crystal & space group & case & measured & functional & remark & result \\
\hline
TiIn2O5 & Pnma, #62 & - & - & r2SCAN & - & orientation-averaged linear expansion coefficient α(300 K) 6.5 ppm/°C; mean CLTE, 300 K to 1000 K 7.8 ppm/°C; mean linear CTE at 300 K (full QHA) 6.7 ppm/°C; Gruneisen constant at 300 K 1.27; thermal pressure coefficient at 300 K 3.4 MPa/K; volumetric expansion from zero-point vibrations relative to the static lattice 0.66 % of volume \\
interstitial Cl at the NiGe(010)/Ge(001) interface & - & at a coverage of 1.55 × 10¹⁴ atoms cm⁻² & - & HSE06 & another sort of site lies lower; a nearly equal site gives another shift; a lone dopant may differ; an idealized interface; the same calculation in r2SCAN failed its lab check & energy of an interstitial in bulk Ge relative to the main interface site 1.70 eV; interstitial site energy at the interface, referenced to the main interface site 0.00 eV; energy of the substitutional solute in the first atomic layer on the Ge side, relative to the primary interface site -0.57 eV; energy of the interstitial configuration in the interior of the NiGe layer, measured from the primary interface site 3.02 eV \\
PdCo2Cs2Se4 & Fmmm, #69 & - & - & r2SCAN+rVV10 & - & energy above the convex hull 59 meV per atom; energy of cohesion 3.70 eV/atom; D_calc 5.54 g/cm3 \\
MnCrZr & Imma, #74 & - & - & r2SCAN & - & enthalpy of formation -0.04 eV/atom \\
Mg2Ca10Ba & Fmmm, #69 & - & - & r2SCAN & - & resistivity–mean free path product along the worst axis 25.8 ×10⁻¹⁶ Ω m² \\
SnFe7N2 & P4/mmm, #123 & - & - & r2SCAN & - & partial DOS of Fe 3d states at EF per eV and Fe atom 0.58; partial DOS of Sn 5s states at EF per eV and Sn atom 0.083; partial DOS of Sn 5p states at EF per eV and Sn atom 0.11; partial DOS of N 2p states at EF per eV and N atom 0.062 \\
TaIn3 & I4/mmm & - & - & optB86b-vdW & - & atomic volume 20.8 Å³/atom \\
Zn2SeO7Te & P21, #4 & - & - & r2SCAN shifted to the HSE06 gap & - & static refractive index n(0) 1.86; optical dielectric constant 3.45; refractive index at a wavelength of 589 nm 1.89; double refraction at long wavelengths 0.033; birefringence Δn at 589 nm 0.036; Abbe's number 37 \\
VScO4 & P2/c, #13 & - & VScO4 (I41/amd): volume 11.79 Å³/atom (296 K, diffraction) & HSE06 & - & atomic volume 10.2 Å³/atom \\
MgCdZn2O4 & R3m & - & - & PBEsol & - & directional harmonic mean hole mass ⟨1/mh*⟩⁻¹ 0.414 m_0; G_Hill 31.97 GPa; Hill-averaged Young's modulus 88.32 GPa; elastic tensor component C11 174.9 GPa; elastic tensor component C12 95.09 GPa \\
Mg2SeS & I-42d & holes & - & HSE06+SOC & - & S (900 K, doping 1e+18 cm⁻³) 802 μV K⁻¹; S (900 K, doping 1e+19 cm⁻³) 603 μV K⁻¹; S (900 K, doping 1e+20 cm⁻³) 406 μV K⁻¹; S (900 K, doping 1e+21 cm⁻³) 214 μV K⁻¹ \\
Ga5P4Sb & Imm2 & +1% biaxial strain in the (100) plane, other dimensions held & - & HSE06 & - & min. optical phonon freq. at Γ (imag. as negative) 65.31 cm^-1 \\
FeOSe & P21/c, #14 & - & - & HSE06 & - & calculated bandgap energy 1.17 eV \\
In6LaSr5 & Cmmm, #65 & - & - & r2SCAN & - & partial DOS of Sr 4d states at EF per eV and Sr atom 0.37; partial DOS of La 5d states at EF per eV and La atom 0.77; partial DOS of La 4f states at EF per eV and La atom 0.10; partial DOS of In 5s states at EF per eV and In atom 0.046; partial DOS of In 5p states at EF per eV and In atom 0.53 \\
YAlGe & Cmcm & (010) surface & - & r2SCAN & - & surface energy 1.33 J/m² \\
BiHSe2O6 & Cc, #9 & - & - & HSE06 & - & optical dielectric constant 3.62; refractive index 1.90; refractive index anisotropy (Δn) 0.183; R (below Eg) 0.097; αe 15.7 Å³ per formula unit \\
Cs3OsH7 & Fmm2 & - & - & HSE06 & - & calculated smallest direct gap 3.38 eV; calculated energy gap including spin-orbit interaction 3.23 eV; calculated SOC-corrected minimum direct gap 3.23 eV \\
Mn3Ge5 (001) surface & P-4n2, #118 & top layer a half layer of MnGe2, then Mn & - & r2SCAN & - & Mn surface-atom displacement along the outward normal, referenced to the slab center -0.24 Å; Ge surface-atom displacement along the outward normal, referenced to the slab center 0.16 Å \\
Ba8SrB6N12 & Pm-3m & holes & - & HSE06+SOC & - & S (600 K, doping 1e+18 cm⁻³) 734 μV K⁻¹; S (600 K, doping 1e+19 cm⁻³) 536 μV K⁻¹; S (600 K, doping 1e+20 cm⁻³) 340 μV K⁻¹; S (600 K, doping 1e+21 cm⁻³) 162 μV K⁻¹ \\
SnAu2 & I4/mmm, #139 & - & - & r2SCAN & - & ħω_p (intraband, unscreened) 7.55 eV; minimum unscreened plasma energy over polarizations 6.47 eV; lowest-energy plasmon 10.06 eV; plasmonic quality factor −ε1/ε2 at 633 nm 0.63; solar absorptivity of the opaque material 26 %; light transmittance τv of a 10 nm layer 19 % \\
Al3Pt4La2Ge & P-4m2, #115 & - & - & r2SCAN & - & average Bader charge of La 1.64 e; average Bader charge of Pt -2.23 e; average Bader charge of Al 1.83 e; average Bader charge of Ge 0.13 e \\
hexagonal La2O3 & P-3m1, #164 & Y_La–N_O complex & - & HSE06 & the host may rearrange around N_O–Y_La(+4); the host may rearrange around N_O–Y_La(+3) & ε(4+/3+) − Ev 1.67 eV; Ec − ε(4+/3+) 3.63 eV \\
BiZnCs & P4/nmm, #129 & - & - & PBEsol & - & atomic volume 34.6 Å³/atom \\
KAuI4O12 & P1, #1 & - & - & r2SCAN & - & C11 27.3 GPa; C12 7.6 GPa; C13 10.7 GPa; C22 50.4 GPa; C23 8.0 GPa; C33 62.2 GPa \\